First-principles data

r²SCAN gives Ga1 Ir1 Mg1 Ti1 [F$\bar{4}$3m, cubic] a vibrational contribution to the entropy at 50 K of 16.0 J/(mol K), a vibrational contribution to the entropy at 100 K of 45.2 J/(mol K), a vibrational contribution to the entropy at 200 K of 94.4 J/(mol K), a vibrational contribution to the entropy at 298 K of 129.2 J/(mol K), a vibrational contribution to the entropy at 600 K of 196.0 J/(mol K) and a vibrational contribution to the entropy at 1000 K of 246.0 J/(mol K).

PBEsol+DMFT predicts that C16 Zr$_{2}$Ni (uniaxial strain ∥ [110]: +1.5%) has a linear specific heat coefficient γ of 8.118 mJ/(mol K²). Measurements on unstrained Zr2Ni (I4/mcm) find a Sommerfeld coefficient of 18 mJ/(mol K²) (at a low temperature, by calorimetry).

r²SCAN gives Ba1 Cu9 Ge4 [I4/mcm, tetragonal] a distance to the convex hull of 0.0 meV per atom, an E$_{coh}$ of 3.92 eV atom⁻¹, a D(E$_{F}$) of 0.18 per eV per atom, a bare Sommerfeld coefficient of 6.0 mJ/(mol K²) and a mass density of 8.08 g/cc.

r²SCAN gives Ca2YCu2 [P4/mbm] a distance to the convex hull of 92 meV per atom, an E$_{coh}$ of 3.27 eV atom⁻¹, a D(E$_{F}$) of 0.60 per eV per atom, a bare Sommerfeld coefficient of 7.10 mJ/(mol K²) and a mass density of 3.93 g/cc.

PBEsol+DMFT gives La2Ir3PdSi4 [P-4m2] a linear specific heat coefficient γ of 16.08 mJ/(mol K²).

r²SCAN+U gives Ba3 Co1 O9 Tc2 [C2/m, monoclinic] a distance to the convex hull of 1 meV per atom, a D(E$_{F}$) of 0.16 per eV per atom, a bare Sommerfeld coefficient of 5.7 mJ/(mol K²) and a mass density of 6.83 g/cc.

PET-MAD, harmonic, at constant volume, on a structure that the potential relaxed and DFT didn't gives F17 K3 Pb5 Th1 [Pm, monoclinic] (element: F) a harmonic heat capacity at 298 K by a learned potential of 601 J/(mol K).

PBEsol+DMFT gives B11 TiAu [P4/nmm] (-3% biaxial strain in the (110) plane) a linear specific heat coefficient γ of 2.838 mJ/(mol K²).

r²SCAN predicts that BaSr4Pd2 [Ima2] has a distance to the convex hull of 68 meV per atom, an E$_{coh}$ of 2.83 eV atom⁻¹, a D(E$_{F}$) of 0.62 per eV per atom, a bare Sommerfeld coefficient of 10.22 mJ/(mol K²) and a mass density of 4.02 g/cc.

r²SCAN gives Ru1 Zn5 [Immm, orthorhombic] a distance to the convex hull of 28 meV per atom, an E$_{coh}$ of 2.41 eV atom⁻¹, a D(E$_{F}$) of 0.31 per eV per atom, a bare Sommerfeld coefficient of 4.32 mJ/(mol K²) and a mass density of 8.73 g/cc.

PBEsol+DMFT gives A15 Nb$_{3}$Ge a linear specific heat coefficient γ of 17.872 mJ/(mol K²). Experiment gives it a Sommerfeld coefficient of 30 mJ/(mol K²) (crystalline, heat capacity).

r²SCAN predicts that τ2-Cr$_{3}$Al$_{9}$Si has a distance to the convex hull of 45 meV per atom, an E$_{coh}$ of 3.79 eV atom⁻¹, a D(E$_{F}$) of 0.34 per eV per atom, a bare Sommerfeld coefficient of 10.4 mJ/(mol K²) and a mass density of 3.72 g/cc.

r²SCAN predicts that Ca2 Fe2 Ge2 N1 [C2/m, monoclinic] has a distance to the convex hull of 0.0 meV per atom, an E$_{coh}$ of 4.31 eV atom⁻¹, a D(E$_{F}$) of 0.37 per eV per atom, a bare Sommerfeld coefficient of 6.09 mJ/(mol K²) and a mass density of 4.91 g/cc.

PBEsol+DMFT gives Ag1 Ni3 Sb1 Sn2 [Cm, monoclinic] a linear specific heat coefficient γ of 9.177 mJ/(mol K²).

r²SCAN predicts that Au3 Ga2 Mg2 [C2/m, monoclinic] has a distance to the convex hull of 90 meV per atom, an E$_{coh}$ of 3.12 eV atom⁻¹, a D(E$_{F}$) of 0.24 per eV per atom, a bare Sommerfeld coefficient of 3.99 mJ/(mol K²), a mass density of 9.90 g/cc and a ΔE$_{f}$ with SOC of -0.368 eV atom⁻¹.

r²SCAN predicts that B2 Co3 Dy1 [P6/mmm, hexagonal] has a C$_{V}$,m at 50 K of 19.2 J/(mol K), a C$_{V}$,m at 100 K of 55.8 J/(mol K), a C$_{V}$,m at 200 K of 100.2 J/(mol K), a C$_{V}$,m at 298 K of 121.8 J/(mol K), a C$_{V}$,m at 600 K of 141.6 J/(mol K) and a C$_{V}$,m at 1000 K of 146.4 J/(mol K).